Computed values

monoclinic WMo₂Al₈ in C2/m, No. 12 / PBEsol+DMFT / electronic heat capacity coefficient γ: 1.42 mJ/(mol K²)
monoclinic YFeF₅ in C2/c, No. 15 / a learned potential, harmonic, on a structure that the potential relaxed and DFT didn't / ratio of the lowest phonon gap's upper edge to its lower (1 if there is no gap) by a learned potential: 1 / zero-point energy by a learned potential: 47.8 meV per atom / vibrational entropy at 298 K by a learned potential: 182.7 J/(mol K)
monoclinic MoAl₃ in C2/m, No. 12 / r²SCAN / energy above hull: 0.0 meV/atom / cohesive energy: 4.46 eV/atom / states at Fermi level: 0.02 per eV per atom / unenhanced Sommerfeld coefficient: 0.24 mJ/(mol K²) / density: 4.91 g/cm³
Ti8ON4 in P-4m2 / r²SCAN / energy above hull: 53 meV/atom / cohesive energy: 6.27 eV/atom / states at Fermi level: 0.60 per eV per atom / unenhanced Sommerfeld coefficient: 18.3 mJ/(mol K²) / density: 5.05 g/cm³
orthorhombic TiMoSi₂ in Pmm2, No. 25 / PBEsol+DMFT / electronic heat capacity coefficient γ: 4.636 mJ/(mol K²)
monoclinic LaY₂Pd₄Ga₂ in C2/m, No. 12 / r²SCAN / energy above hull: 48 meV/atom / cohesive energy: 4.68 eV/atom / states at Fermi level: 0.64 per eV per atom / unenhanced Sommerfeld coefficient: 13.50 mJ/(mol K²) / density: 7.81 g/cm³
a-In₁₅As₂₇S₅₈ / r2SCAN+rVV10 (remark: a learned potential made the glass) / vibrational entropy at 300 K: 4.09 k_B per atom / zero-point energy: 35.9 meV/atom
tetragonal CrCu₂ZnN in P4/mmm, No. 123, under biaxial strain of -4.5% in the (001) plane, other dimensions fixed / PBEsol+DMFT / electronic heat capacity coefficient γ: 30.105 mJ/(mol K²)
SrPdAl in Pbcm / r²SCAN / energy above hull: 13 meV/atom / cohesive energy: 3.83 eV/atom / states at Fermi level: 0.41 per eV per atom / unenhanced Sommerfeld coefficient: 2.88 mJ/(mol K²) / density: 5.30 g/cm³
monoclinic TiV₃C₂AsP in Cm, No. 8 / PBEsol+DMFT / electronic heat capacity coefficient γ: 8.072 mJ/(mol K²)
tetragonal WRh in P4/nmm, No. 129 / PBEsol+DMFT / electronic heat capacity coefficient γ: 4.850 mJ/(mol K²)
orthorhombic NiIr₃ in Cmmm, No. 65 / r²SCAN / energy above hull: 51 meV/atom / cohesive energy: 6.47 eV/atom / states at Fermi level: 0.92 per eV per atom / unenhanced Sommerfeld coefficient: 8.64 mJ/(mol K²) / density: 19.42 g/cm³ / formation energy with spin-orbit coupling: 0.029 eV/atom
tetragonal SrRh₂As₂ in I4/mmm, No. 139 / r²SCAN / energy above hull: 8 meV/atom / cohesive energy: 4.57 eV/atom / states at Fermi level: 0.60 per eV per atom / unenhanced Sommerfeld coefficient: 7.00 mJ/(mol K²) / density: 7.38 g/cm³
orthorhombic Sc₂ZrOs₃Si₃ in Amm2, No. 38 / r²SCAN / energy above hull: 6 meV/atom / cohesive energy: 6.68 eV/atom / states at Fermi level: 0.24 per eV per atom / unenhanced Sommerfeld coefficient: 5.22 mJ/(mol K²) / density: 9.93 g/cm³ / formation energy with spin-orbit coupling: -0.873 eV/atom
Mg11Ni4Ga9 in Cmmm / r²SCAN / energy above hull: 92 meV/atom / cohesive energy: 2.81 eV/atom / states at Fermi level: 0.37 per eV per atom / unenhanced Sommerfeld coefficient: 20.9 mJ/(mol K²) / density: 4.57 g/cm³
hexagonal DyCuAl in P6̄2m, No. 189 / r²SCAN / energy above hull: 0.0 meV/atom / states at Fermi level: 0.60 per eV per atom / unenhanced Sommerfeld coefficient: 4.26 mJ/(mol K²) / density: 7.45 g/cm³
tetragonal Tm₂Cu₂In in P4/mbm, No. 127 / r²SCAN / energy above hull: 0.0 meV/atom / states at Fermi level: 0.74 per eV per atom / unenhanced Sommerfeld coefficient: 8.65 mJ/(mol K²) / density: 9.62 g/cm³
rhombohedral Y₄MgZn₂Al in R3̄m, No. 166 / r²SCAN / energy above hull: 34 meV/atom / cohesive energy: 3.41 eV/atom / states at Fermi level: 0.85 per eV per atom / unenhanced Sommerfeld coefficient: 16.00 mJ/(mol K²) / density: 4.63 g/cm³
Y3ZrO in Pm-3m / r²SCAN / lowest optical phonon at the zone centre (negative if imaginary): 121.1 cm⁻¹ / mean linear thermal expansion coefficient at 300 K: 10.86 10⁻⁶/K / mean Grüneisen parameter at 300 K: 1.409 / heat capacity at constant pressure at 300 K: 123.15 J/(mol K) / entropy at 298.15 K: 178.65 J/(mol K)
Cu2ZnSnSe4 in I-42m / PET-OMAD-S (machine-learned potential) / lowest optical phonon at the zone centre (negative if imaginary): 59.15 cm⁻¹ / mean linear thermal expansion coefficient at 300 K: 8.156 10⁻⁶/K / mean Grüneisen parameter at 300 K: 0.883 / heat capacity at constant pressure at 300 K: 191.84 J/(mol K) / entropy at 298.15 K: 309.28 J/(mol K); vs measured: Cu2ZnSnSe4 (I-4): linear thermal expansion coefficient 11.3 10⁻⁶/K (300 to 773 K, high-temperature powder XRD)
Co-substituted AuSn (5 of 10 Au sites) / r²SCAN / volume change on forming from the elements: -7.45 % / heat of formation: -0.1013 eV/atom / energy above competing phases: 0.027 eV/atom
W2Al in P-3m1 / r²SCAN / energy above hull: 74 meV/atom / cohesive energy: 6.54 eV/atom / states at Fermi level: 0.49 per eV per atom / unenhanced Sommerfeld coefficient: 3.45 mJ/(mol K²) / density: 14.1 g/cm³ / formation energy with spin-orbit coupling: -0.015 eV/atom
trigonal TiNi₂P₂ in P3̄m1, No. 164 / PBEsol+DMFT / electronic heat capacity coefficient γ: 13.765 mJ/(mol K²)
monoclinic Ni₂Si(P₂O₇)₂ in C2/c, No. 15 / harmonic phonons (r2SCAN+U, with PBEsol+U's Born charges) / ratio of the lowest phonon gap's upper edge to its lower (1 if there is no gap) by r2SCAN+U: 1.01 / zero-point energy by r2SCAN+U: 99.3 meV per atom / vibrational entropy at 298 K by r2SCAN+U: 317 J/(mol K) / harmonic heat capacity at 298 K by r2SCAN+U: 326 J/(mol K)
Sr2PtH6 in Cmce / r²SCAN / isochoric heat capacity (50 K): 41.4 J/(mol K) / isochoric heat capacity (100 K): 64.8 J/(mol K) / isochoric heat capacity (200 K): 89.1 J/(mol K) / isochoric heat capacity (298 K): 115.2 J/(mol K) / isochoric heat capacity (600 K): 170.1 J/(mol K) / isochoric heat capacity (1000 K): 198.9 J/(mol K)
cubic Mn₃Pt in Pm3̄m, No. 221 / PBEsol+DMFT / electronic heat capacity coefficient γ: 55.76 mJ/(mol K²)
tetragonal ScHf₄N₅ in I4/m, No. 87 / r²SCAN / energy above hull: 10 meV/atom / cohesive energy: 7.33 eV/atom / states at Fermi level: 0.27 per eV per atom / unenhanced Sommerfeld coefficient: 6.5 mJ/(mol K²) / density: 11.95 g/cm³ / formation energy with spin-orbit coupling: -1.980 eV/atom
tetragonal Ca₄Mn₃RuSi₄ in P4̄m2, No. 115 / r²SCAN / energy above hull: 34 meV/atom / cohesive energy: 4.12 eV/atom / states at Fermi level: 0.27 per eV per atom / unenhanced Sommerfeld coefficient: 7.6 mJ/(mol K²) / density: 3.69 g/cm³
rhombohedral Ti₂AlC in R3̄m, No. 166, (112̄0) in-plane biaxial strain of -1% / PBEsol+DMFT / electronic heat capacity coefficient γ: 3.564 mJ/(mol K²); vs measured: unstrained Ti2AlC (MAX phase, P63/mmc): Sommerfeld coefficient 4.6 mJ/(mol K²) (low-temperature heat capacity)
Ca8Mn6Ti2O23 in Pmm2 / r2SCAN+U / energy above hull: 76 meV/atom / states at Fermi level: 0.03 per eV per atom / unenhanced Sommerfeld coefficient: 3.1 mJ/(mol K²) / density: 4.28 g/cm³
hexagonal Ta₂VB₆ in P6/mmm, No. 191 / r²SCAN / energy above hull: 48 meV/atom / cohesive energy: 7.13 eV/atom / states at Fermi level: 0.33 per eV per atom / unenhanced Sommerfeld coefficient: 7.02 mJ/(mol K²) / density: 10.15 g/cm³ / formation energy with spin-orbit coupling: -0.707 eV/atom
monoclinic Cs₂ThPuS₄ in P2/m, No. 10 / r2SCAN+rVV10 / energy above hull: 26 meV/atom / cohesive energy: 4.96 eV/atom / states at Fermi level: 0.40 per eV per atom / unenhanced Sommerfeld coefficient: 7.52 mJ/(mol K²) / density: 5.93 g/cm³ / formation energy with spin-orbit coupling: -1.954 eV/atom